Calculated properties

Am₂O₆Pu in #164 was studied in r²SCAN, where its unsigned on-site spin magnetic moment (Pu, w/ SOC) equals 3.27 μB, its unsigned on-site spin magnetic moment (Am, w/ SOC) equals 4.74 μB, its unsigned on-site spin magnetic moment (O, w/ SOC) equals 0.11 μB and its total spin magnetization with SOC equals 13.53 μB per formula unit. A native Sr interstitial (Srᵢ) in strontium magnesium fluoride (SrMgF₄) in #36 was studied in r2SCAN with HSE06 band edges (remark: further charges may be stable), where its ε(1+/0) − Ev equals 8.69 eV and its Ec − ε(1+/0) equals 0.43 eV. Br₄MgNaRb in #11 was studied in r2SCAN+rVV10, where its electron effective mass for density of states calculations equals 0.35 m0, its effective density of states in the conduction band at 300 K equals 5.2e+18 per cm³, its CB1–CB2 separation equals 1.57 eV, its hole effective mass equals 1.6 m0, its effective hole mass for density of states calculations equals 6.0 m0 and its effective density of states at the valence band edge at 300 K equals 3.7e+20 per cm³. amorphous Al54La39Ta7 oxide was studied in r²SCAN (remark: a learned potential made the glass), where its static dielectric constant ε0 equals 16.388. H in an interstitial position (Hᵢ) in Bi₂CaMg₂ in #164 was studied in HSE, where its ε(1+/1-) − Ev equals 0.12 eV and its Ec − ε(1+/1-) equals 1.00 eV. Within r2SCAN+D4, C₄H₅N₃O₂ in #1 (at 3 GPa) is found to have a V/N of 8.2 A^3/atom. When C4H5N3O2 (P1) at ambient pressure is measured, the volume is 9.69 Å³/atom (105 K, diffraction). Within r²SCAN, cesium superoxide (CsO₂) in #12 is found to have a volume magnetization μ0M of 0.17 T. Within r2SCAN+rVV10 with HSE06 band edges, Ni(001) on MgSiN2(100) (β-NaFeO2 structure) is found to have an electron barrier height of 3.27 eV. Within r²SCAN, CoSi2 on Si(110), with segregated F is found to have an interfacial energy per unit area (γ_int) of 0.07 J m-2. The (01-12) surface of Co2Sn3Te3 in R-3 (ending in half a plane of Sn over 2 Te, from the bulk band edges) was studied in r²SCAN, where its surface electron affinity χ equals 4.13 eV. Within r²SCAN, Hf2Au3 in P4/nmm is found to have an imaginary dielectric function ε2 (interband only) at 0.5 eV of 33, an imaginary dielectric function ε2 (interband only) at 0.75 eV of 34, an imaginary dielectric function ε2 (interband only) at 1 eV of 20, an imaginary dielectric function ε2 (interband only) at 1.25 eV of 18, an imaginary dielectric function ε2 (interband only) at 1.5 eV of 21 and an imaginary dielectric function ε2 (interband only) at 2 eV of 17. Mg replacing Sc (MgSc) in Ba₂O₆SbSc in #225 was studied in r2SCAN with HSE06 band edges (remark: further charges may be stable), where its 300 K emission peak width (FWHM) for capture of a CBM electron by the 0 charge state equals 0.59 eV. ordered MnSb₀.₂₅As₀.₇₅ in #187 was studied in r²SCAN, where its Sb local moment equals -0.17 μB. Mg replacing Al (MgAl) in AlNO₂Zn₂ in #36 was studied in HSE, where its ε(1+/0) − Ev equals 0.34 eV, its Ec − ε(1+/0) equals 2.97 eV, its ε(0/1-) − Ev equals 1.16 eV and its Ec − ε(0/1-) equals 2.15 eV. Within r2SCAN+rVV10 with HSE06 band edges, the orthorhombic GeAsSe(001)/monoclinic HfZrO₄(001) [ferroelectric hafnia (100)] interface is found to have an Ev(GeAsSe) - Ev(HfZrO₄) of 1.86 eV and an Ec(GeAsSe) - Ec(HfZrO₄) of -1.58 eV. the Co₂Ir(001) surface in #8 (top layer Co, then Ir and Co) was studied in r²SCAN, where its vacuum work function equals 5.06 eV. Mo2TeSe3 in P3m1 was studied in r2SCAN + spin-orbit coupling, where its hole-band spin splitting equals 0.00 meV, its valence-band spin-splitting coefficient α equals 0.07 eV Å and its CB spin splitting equals 19 meV. GaRu₂Sc in #123 was studied in r²SCAN, where its nearest-neighbour Ru–Ga distance equals 2.68 Å and its nearest-neighbour Sc–Ru distance equals 2.68 Å. Within HSE, the S(2p3/2) photoemission peak of ordered GeSe₀.₂₅S₀.₇₅ in #2 is found to have a binding energy below the valence band edge of 161.09 eV. Within r²SCAN, Rh₉Si₂Sn₃Y₃ in #189 is found to have an elastic stiffness constant C11 of 267 GPa, an elastic stiffness constant C12 of 102 GPa, an elastic stiffness constant C13 of 125 GPa, an elastic stiffness constant C33 of 264 GPa and an elastic stiffness constant C44 of 80.3 GPa. Within HSE06 + spin-orbit coupling, Ge/CdS on In0.1875Al0.1875Ga0.625As(110) (remark: this method failed a lab check: barrier for electrons) is found to have an Ec(CdS) - Ec(Ge) of -0.247 eV. Experiment gives the interface of Ge with CdS a conduction band offset of 0 eV (in size, amorphous Ge on cleaved CdS, photoemission). Within r2SCAN+U+rVV10 and r2SCAN+U, O1-NiO2 in P-3m1 is found to have an αe of 0.264, an electron polaron stabilization energy of 22 meV, an e⁻ polaron eff. mass of 0.89 m0, a Fröhlich α (holes) of 0.476, a hole polaron stabilization energy of 40 meV and a h⁺ polaron eff. mass of 2.7 m0. Within r²SCAN, wurtzite beryllium selenide is found to have a calculated Eg of 3.71 eV. In the lab, BeSe (adamantine, F-43m) shows a band gap of 4.3 eV (300 K). Within PET-OMAD-S+D3(BJ) (machine-learned potential), Zn3InAlS6 in R3m (remark: without LO-TO splitting) is found to have a highest Γ-point phonon frequency of 432 cm^-1.